AM05 predicts that rhombohedral aluminium carbide (space group #166) (at a pressure of 8 GPa) has a computed band-gap energy of 1.20 eV. As measured, Al4C3 (R-3m) at ambient pressure has a band gap of 2.3 eV (single crystal, optical absorption).
HSE06 gives Mg$_{2}$RuH$_{6}$ (space group #87) a computed band-gap energy of 4.55 eV.
r2SCAN predicts that K$_{3}$Li$_{5}$In$_{4}$ (space group #23) has a computed band-gap energy of 0.00 eV.
r2SCAN gives Cs$_{4}$Pb$_{3}$F$_{10}$ (space group #7) a computed band-gap energy of 4.26 eV.
DD-r2SCANH with spin-orbit coupling predicts that Tl$_{2}$ZnBr$_{4}$ (space group #72) has a computed band-gap energy of 4.40 eV.
HSE06 predicts that KSnBiAs$_{2}$ (space group #156) has a computed band-gap energy of 0.54 eV.
r2SCAN predicts that MnSiB (space group #62) has a computed band-gap energy of 0.00 eV.
PBE predicts that tantalum phosphide (space group #194) has a computed band-gap energy of 0.00 eV. Measurements on TaP (I41md) find a band gap of 0 eV (metallic, no gap).
HSEsol predicts that rock-salt barium telluride (space group #225) (+1.5% [110] uniaxial strain) has a computed band-gap energy of 2.16 eV.
r2SCAN predicts that LaOsH$_{9}$ (space group #187) has a computed band-gap energy of 0.00 eV.
GW (G0W0@PBE) predicts that ZrO2 (space group P42/nmc) (+3% biaxial strain in the (001) plane, other dimensions held) has a computed band-gap energy of 4.96 eV. In experiments on unstrained ZrO2 (tetragonal, P42/nmc), the band gap is 5.8 eV.
r2SCAN predicts that KMgP (space group #194) has a computed band-gap energy of 1.59 eV.